Calculated properties

When ordered Sn$_{0.5}$Ge$_{0.5}$Se$_2$ in Cmmm, #65 is calculated with r2SCAN meta-GGA, the lowest q = 0 optical phonon frequency ν$_{opt}$ (minus sign if imaginary) is -88.09 cm⁻¹.
Experiment gives UB4 (P4/mbm) a volume of 9.97 Å³/atom (diffraction). We ran SCAN on UB$_4$ in P4/mbm, #127 and found that its volume is 9.7 A^3/atom.
When SrIn$_3$ in Cmcm, #63 is calculated with r2SCAN meta-GGA, the optical dielectric constant (real part, 633 nm) is -6.2 and the ε$_2$ at 633 nm is 32.
When Mg5(AsO4)3F in P63/m is calculated with HSE06 hybrid DFT, the calculated minimum vertical gap between the valence and conduction bands is 5.75 eV.
We ran r2SCAN+rVV10 on NiCu$_2$GeP$_4$ in I$\bar{4}$, #82 and found that its calculated E$_{gap}$ is 0.00 eV.
We ran r2SCAN+U on Y$_2$CrSbO$_7$ in Imma, #74 and found that its shear modulus of elasticity is 112 GPa, its E-modulus is 281 GPa, its Poisson's ratio is 0.26, its mass per unit volume is 5.82 g/cm3, its incompressibility K is 193 GPa and its universal anisotropy index (5G_V/G$_R$ + K$_V$/K$_R$ − 6) is 0.00.
We ran r2SCAN meta-GGA on BaScSi in P4/nmm, #129 and found that its normalized volume derivative of the magnetic moment, (V/M)(dM/dV) is 1.31 and its incompressibility K is 38.6 GPa.
When BaCdIn$_2$Cl$_6$ in R$\bar{3}$, #148 is calculated with r2SCAN+rVV10 shifted to the HSE06 gap, the refractive index in the long-wavelength limit is 1.91, the ion-clamped dielectric constant is 3.65, the n at 589 nm is 1.97, the birefringence in the long-wavelength limit is 0.002, the birefringence at a wavelength of 589 nm is 0.012 and the V$_d$ is 19.
When B2 IrAl in Pm-3m is calculated with HSE06 + SOC, the intrinsic Seebeck coefficient at 300 K is -3 μV/K, the intrinsic Seebeck coefficient at 600 K is -6 μV/K and the intrinsic Seebeck coefficient at 900 K is -8 μV/K.
When RhPtSb in F$\bar{4}$3m, #216 is calculated with r2SCAN meta-GGA, the number of 4d electrons per rhodium atom in filled states is 8.5, the rhodium 4d band centre (filled states only, Fermi level at zero) is -2.73 eV, the number of 5d electrons per platinum atom in filled states is 9.1, the platinum 5d band centre (filled states only, Fermi level at zero) is -4.01 eV, the number of 5s electrons per antimony atom in filled states is 1.5 and the antimony 5s band centre (filled states only, Fermi level at zero) is -11.26 eV.
We ran r2SCAN+rVV10 on single-layer GeS supported on Sb(01$\bar{1}$2) and found that its unrelaxed W$_{sep}$ is 0.417 J/m2, its interlayer distance is 3.15 Å, its WF of the contact is 4.17 eV and its ΔE$_{vac}$ on adding the sheet is 0.0800 eV.
When K$_3$Nb$_3$O$_6$(BO$_3$)$_2$ in P31m, #157 is calculated with r2SCAN meta-GGA (remark: signs depend on the cell's orientation), the piezoelectric constant d11 is -1.7 pC/N, the piezoelectric constant d15 is -9.4 pC/N, the piezoelectric constant d31 is 6.7 pC/N and the piezoelectric constant d33 is -36.7 pC/N.
We ran r2SCAN meta-GGA on CeY$_4$S$_7$ in Cm, #8 and found that its K$_0$ is 78 GPa.
We ran r2SCAN meta-GGA on Cs2NaRuOF5 in I4mm and found that its hull distance is 5 meV atom⁻¹, its cohesive energy per atom is 4.11 eV/atom and its mass per unit volume is 4.94 g/cm3.
When C15 NbCo$_2$ in Fd$\bar{3}$m, #227 is calculated with r2SCAN meta-GGA, the K$_0$ is 211 GPa.
When the YOF(0001) (rhombohedral oxyfluoride type)–Cu(111) interface is calculated with r2SCAN+rVV10 with HSE06 band edges, the electron Schottky barrier is 3.31 eV.